1. La$_{6}$RuRh$_{2}$Pt (space group No. 146): r2SCAN La 5d partial density of states at the Fermi level per eV per La atom 0.49, La 4f partial density of states at the Fermi level per eV per La atom 0.051, Ru 4d partial density of states at the Fermi level per eV per Ru atom 0.18, Rh 4d partial density of states at the Fermi level per eV per Rh atom 0.13, Pt 5d partial density of states at the Fermi level per eV per Pt atom 0.073
2. CuAlSeS (space group No. 24): r2SCAN CBM effective mass 0.25 m_0
3. Sc$_{3}$Fe$_{2}$Zn (space group No. 123): r2SCAN Fe magnetic moment 2.58 Bohr magnetons, Zn magnetic moment -0.05 Bohr magnetons
4. La2CoGa (space group P21/m): r2SCAN computed energy band gap 0.00 eV
5. La$_{2}$Ti$_{2}$SiO$_{9}$ (space group No. 12), N substitutional on O (N$_{O}$), 4i site at (0.47, 0, 0.81), under the growth conditions most favorable for the defect: r²SCAN with HSE06 band edges E$_{form}$ at the VBM (q = +3) -2.91 eV, E$_{form}$ at the VBM (q = +2) -1.49 eV, E$_{form}$ at the VBM (q = 0) 2.41 eV, E$_{form}$ at the VBM (q = -1) 4.11 eV
6. La$_{2}$YIr (space group No. 62): PBEsol average volume per atom 28.5 Å³ per atom
7. Cu$_{2}$ZnSiTe$_{2}$Se$_{2}$ (space group No. 5), at 300 kelvin: r2SCAN single-grain lattice thermal conductivity κ$_{l}$ (a axis, 100 nm grain) 2.5 W/mK, single-grain lattice thermal conductivity κ$_{l}$ (b axis, 100 nm grain) 2.9 W/mK, c-axis lattice thermal conductivity of a single 100 nm grain 2.9 W/mK
8. Ni$_{3}$B$_{2}$ (space group No. 127): r2SCAN incompressibility 279 GPa
9. ordered Mg$_{0.6}$Zn$_{0.4}$Se (space group No. 119), +2% [110] uniaxial strain: PBEsol computed direct band gap 1.796 eV
10. AuSc$_{3}$O$_{6}$(110) surface (space group No. 2), top layer O, then O and O: r2SCAN mean tensile surface stress (τ$_{11}$ + τ$_{22}$)/2 2.2 N/m
11. SnSb (space group No. 166): r2SCAN magnetization M 0.00 μB per atom
12. ordered In$_{0.5}$Ga$_{0.5}$N (space group No. 166), biaxial ε$_{∥}$ = -0.8%, (10$\bar{1}$0) plane: LDA computed energy band gap 0.36 eV; vs measured: In0.5Ga0.5N (alloy, wurtzite, P63mc): band gap 1.75 eV (film, 295 K, optical absorption)
13. ordered W$_{0.5}$Mo$_{0.5}$Se$_{0.5}$S$_{1.5}$ (space group No. 187): r²SCAN+rVV10 energy above the convex hull 10 meV atom⁻¹, E$_{coh}$ per atom 5.27 eV atom⁻¹, D$_{calc}$ 6.73 g/cm3, formation enthalpy with spin-orbit coupling -0.872 eV atom⁻¹
14. GeSe$_{2}$ (space group No. 43), Sb substitutional on Ge (Sb$_{Ge}$), 16b (0.12, 0.14, -0.02): r²SCAN+rVV10 with HSE06 band edges ε(+1/0) − E$_{v}$ 1.21 eV, E$_{c}$ − ε(+1/0) 1.27 eV, ε(0/-1) − E$_{v}$ 1.46 eV, E$_{c}$ − ε(0/-1) 1.02 eV
15. awaruite (FeNi$_{3}$): r²SCANh incompressibility 196 GPa
16. CaAgScS$_{3}$ (space group No. 11), Ag-on-Ca antisite (Ag$_{Ca}$): HSE06 ε(0/-1) − E$_{v}$ 0.02 eV, E$_{c}$ − ε(0/-1) 1.54 eV
17. ScZr$_{3}$C$_{4}$ (space group No. 13): r2SCAN lightness in the CIE L*a*b* color space 73, color coordinate a* 1, CIELAB yellow-blue coordinate b* 7, chroma C* 8
18. Fe$_{2}$Pt$_{5}$Ga (space group No. 55): r2SCAN minimum platinum–gallium bond distance d$_{min}$ 2.57 Å, minimum iron–platinum bond distance d$_{min}$ 2.66 Å
19. LiPtAl$_{2}$ (space group No. 225): r2SCAN E$_{form}$ -0.89 eV atom⁻¹
20. bcc Na: rVV10 average volume per atom 34.6 Å³ per atom; vs measured: volume 37.98 Å³/atom (78 K, diffraction)
21. YHf$_{4}$Ru$_{5}$ (space group No. 123): r2SCAN DOS at E$_{F}$ 0.22 per eV per atom
22. AcZn$_{3}$N$_{3}$ (space group No. 176): r2SCAN minimum zinc–nitrogen bond distance d$_{min}$ 1.96 Å, minimum actinium–nitrogen bond distance d$_{min}$ 2.68 Å
23. PbZrO$_{4}$ (space group No. 109): r2SCAN average LO phonon energy 67 meV
24. Ca$_{5}$PdPt$_{2}$ (space group No. 140): r2SCAN principal component of the electric field gradient at the palladium site -1.89 ×10²¹ V/m², η of the EFG at Pd 0.00, magnitude of C$_{Q}$(Pd) 30.2 MHz, frequency of the uppermost Pd NQR line 9.07 MHz